DFT results

Within HSE, Mn2IrBr8 (space group C2/m) is found to have a calculated band gap E<sub>g</sub> of 0.36 eV.
rhombohedral NbVSe<sub>4</sub> (space group R3m) (2 + 2 superlattice) was studied in PBEsol+DMFT, where its calculated band gap E<sub>g</sub> equals 0.00 eV.
Sc8Fe2Al (space group C2/m) was studied in r²SCAN, where its calculated band gap E<sub>g</sub> equals 0.00 eV.
orthorhombic Y<sub>4</sub>CSe<sub>3</sub> (space group Cmmm) was studied in HSE, where its calculated band gap E<sub>g</sub> equals 0.00 eV.
Within DSH, orthorhombic TiGeO<sub>4</sub> (space group Cmmm) (+0.75% uniaxial strain along [001]) is found to have a calculated band gap E<sub>g</sub> of 3.70 eV.
rhombohedral Hg<sub>3</sub>S<sub>2</sub>Te (space group R3m) was studied in HISS, where its calculated band gap E<sub>g</sub> equals 0.00 eV.
Within HSE, YScAu6 (space group Pmm2) is found to have a calculated band gap E<sub>g</sub> of 0.00 eV.
Within HSE06+D3, trigonal ordered Ga<sub>0.625</sub>Al<sub>0.375</sub>Se<sub>0.625</sub>S<sub>0.375</sub> (space group P3m1) (+0.75% uniaxial strain along [1-100]) is found to have a calculated band gap E<sub>g</sub> of 1.87 eV.
Within HSE, monoclinic Rb<sub>4</sub>PdO<sub>4</sub> (space group C2/m) is found to have a calculated band gap E<sub>g</sub> of 1.27 eV.
trigonal SbS (space group P-3m1) (+1.5% shear strain between [11-20] and [0001]) was studied in r2SCAN0, where its calculated band gap E<sub>g</sub> equals 0.00 eV.
Within HSE, AgSb2O6 (space group C2/m) is found to have a calculated band gap E<sub>g</sub> of 1.46 eV.
The (110) surface of tetragonal NbRhAu (space group I4mm) (11.9 Å film) was studied in r2SCAN+SOC, where its calculated band gap E<sub>g</sub> equals 0.00 eV.
Within r2SCAN+rVV10, triclinic ZrNbMoS<sub>5</sub> (space group P1) is found to have a calculated band gap E<sub>g</sub> of 0.17 eV.
CsNaAg2Se2 (space group P-3m1) was studied in r²SCAN, where its calculated band gap E<sub>g</sub> equals 0.60 eV.
Within HSE, monoclinic Rb<sub>2</sub>NpO<sub>2</sub>Cl<sub>4</sub> (space group C2/m) is found to have a calculated band gap E<sub>g</sub> of 3.31 eV.
Within HISS, monoclinic ordered YAgSe<sub>1.5</sub>S<sub>0.5</sub> (space group Cm) (at 4 GPa) is found to have a calculated band gap E<sub>g</sub> of 2.76 eV.
monoclinic C<sub>8</sub>H<sub>6</sub>N<sub>4</sub>O<sub>8</sub> (space group P2<sub>1</sub>/c) was studied in HSE, where its calculated band gap E<sub>g</sub> equals 4.84 eV.
Within GGA-PBEsol, Rh3PO7 (space group R3m) is found to have a calculated band gap E<sub>g</sub> of 0.00 eV.
Within GGA-PBEsol, B7NP6 (space group I-4m2) (-3.6% uniaxial strain along [001], other dimensions held) is found to have a calculated band gap E<sub>g</sub> of 0.29 eV.
Within HSE, triclinic C<sub>18</sub>H<sub>17</sub>BrO<sub>2</sub>S (space group P-1) is found to have a calculated band gap E<sub>g</sub> of 4.55 eV.
Within evGW0@PBEsol, Rb3SbTe3 (space group R3m) is found to have a calculated band gap E<sub>g</sub> of 2.21 eV.
Within HSE, orthorhombic Ag<sub>4</sub>GeTe<sub>4</sub> (space group Cmcm) is found to have a calculated band gap E<sub>g</sub> of 0.00 eV.
Within HSE, monoclinic Be<sub>2</sub>Si<sub>3</sub>CN<sub>4</sub> (space group C2) is found to have a calculated band gap E<sub>g</sub> of 3.77 eV.
triclinic FeTi(PO<sub>4</sub>)<sub>2</sub> (space group P1) was studied in HSE, where its calculated band gap E<sub>g</sub> equals 0.98 eV.
Within r²SCAN, orthorhombic Ba<sub>2</sub>Au<sub>3</sub>Ge (space group Pmm2) is found to have a calculated band gap E<sub>g</sub> of 0.00 eV.
monoclinic Y<sub>2</sub>ON (space group C2/c) was studied in HSE, where its calculated band gap E<sub>g</sub> equals 0.00 eV.
tetragonal Ba<sub>3</sub>ZnP<sub>2</sub>O (space group P4/mmm) (at 4.5 GPa) was studied in evGW@r2SCAN, where its calculated band gap E<sub>g</sub> equals 1.26 eV.
Within PBEsol+D3(BJ), the (010) surface of orthorhombic BaZnO<sub>2</sub> (space group Pna2<sub>1</sub>) (3.7 Å film) is found to have a calculated band gap E<sub>g</sub> of 2.72 eV.
Within r²SCAN, Ag2ZnSiS4 (space group Pc) is found to have a calculated band gap E<sub>g</sub> of 2.25 eV. As measured, Ag2ZnSiS4 (Pc) has an optical gap of 3.28 eV.
m-LaNbO<sub>4</sub> was studied in HSE, where its calculated band gap E<sub>g</sub> equals 5.37 eV. In the lab, it shows an optical gap of 4.35 eV (from a fit that allows for excitons, at an unstated temperature, by diffuse reflectance, on a powder).
Within PBE0, chalcopyrite CuGaS<sub>2</sub> (+1.5% uniaxial strain along [100]) is found to have a calculated band gap E<sub>g</sub> of 2.82 eV. As measured, unstrained CuGaS2 (chalcopyrite, I-42d) has a band gap of 2.44 eV.
Within r²SCAN, orthorhombic Sc<sub>2</sub>Te (space group Pnma) is found to have a calculated band gap E<sub>g</sub> of 0.00 eV.